At the DFT-r2SCAN level, NiCaC (P4_2/mmc, #131) shows a ΔE_f of 0.0 eV atom⁻¹. According to DFT-r2SCAN, CsHF2 (Immm, #71) has a ΔE_f of -2.4 eV atom⁻¹. Measurements on CsHF2 (I4/mcm) find a formation enthalpy of -923.9 kJ/mol (298.15 K, evaluated thermochemical table). According to r²SCAN+rVV10, Sr3Li2Ge3 (Cmcm, #63) has a ΔE_f of -0.6 eV atom⁻¹. At the r²SCAN+U level, rutile VO2 (P42/mnm) shows a ΔE_f of -2.5 eV atom⁻¹. Measurements on it find a formation enthalpy of -2.46 eV/atom (tetragonal).